## AuSbTe4 in C2/m
r2SCAN+rVV10 results
bulk modulus: 31 GPa

## ZnInPSe in R3m
r2SCAN results
bulk modulus: 65 GPa

## Y2Au2Zn in Cmmm
PBEsol results
bulk modulus: 78 GPa

## ZnTeO3 in Pbca
r2SCAN results
bulk modulus: 57 GPa

## alpha-AgGaO2 in R-3m
vdW-DF2 results
bulk modulus: 118 GPa
experiment: bulk modulus 172 GPa (delafossite, powder, high-pressure X-ray diffraction)

## Pd3Te in I-4
r2SCAN results
bulk modulus: 135 GPa

## ScNbCr4 in F-43m
r2SCAN results
bulk modulus: 57 GPa

## Ca2Pd2Au in Immm
r2SCAN results
bulk modulus: 77 GPa

## RhAl3 in Pm-3n
PET-OMat-S (machine-learned potential) results
bulk modulus: 137 GPa

## Cu3AsTe4 in Cm
r2SCAN+rVV10 results
bulk modulus: 48 GPa

## ScIn2AlN4 in R-3m
PBEsol results
bulk modulus: 204 GPa

## Ca2RuH6 in Fm-3m
r2SCAN results
bulk modulus: 61 GPa

## SrH4O2Br2 in C2/m
MACE-MPA-0 (machine-learned potential) results
remark: doubtful: it relaxed to a cell whose proportions differ from the given one's by over 8%
bulk modulus: 17 GPa

## CaMg3Rh4N4 in I4/mmm
PBEsol results
bulk modulus: 142 GPa

## V6NiPt in Pm-3
r2SCAN results
bulk modulus: 205 GPa

## Hf2AsPS2 in Imm2
r2SCAN results
bulk modulus: 120 GPa

## La4Pd12Si in Im-3m
r2SCAN results
bulk modulus: 124 GPa

## BaGa2Se4 in I422
r2SCAN+rVV10 results
bulk modulus: 33 GPa

## Ga4SnSb2Se in I-42m
r2SCAN+rVV10 results
bulk modulus: 53 GPa

## SrSnO3 in R-3
rigid-ion Morse (force field) results
bulk modulus: 111 GPa

## YSc2MgAu4 in R-3m
r2SCAN results
bulk modulus: 95 GPa

## HfTa2Cu in P4/nmm
r2SCAN results
bulk modulus: 165 GPa

## L12 MnPt3 in Pm-3m
r2SCAN results
bulk modulus: 229 GPa

## AgAu2Zn8 in Immm
r2SCAN results
bulk modulus: 101 GPa

## wurtzite BeO
r2SCAN results
bulk modulus: 225 GPa
experiment: bulk modulus 224.4 GPa (hexagonal, from single-crystal elastic constants)

## Ca2MgS3 in P-3m1
BLYP results
bulk modulus: 58 GPa

## MgY3O in Pm-3m
vdW-DF3-opt2 results
bulk modulus: 73 GPa

## FeO in C2/c
r2SCAN+U results
bulk modulus: 162 GPa
experiment: FeO (wüstite, Fm-3m): bulk modulus 154 GPa (isothermal, high-pressure XRD)

## MgTaRuIr in F-43m
r2SCAN results
bulk modulus: 233 GPa

## KLaO2 in P63/mmc, at 10 GPa
PET-OMat-S (machine-learned potential) results
bulk modulus: 102 GPa

## Pt2TiS6 in C2/m
r2SCAN+rVV10 results
bulk modulus: 41 GPa

## perovskite KMgF3
B3LYP results
bulk modulus: 72 GPa
experiment: bulk modulus 75.1 GPa (adiabatic)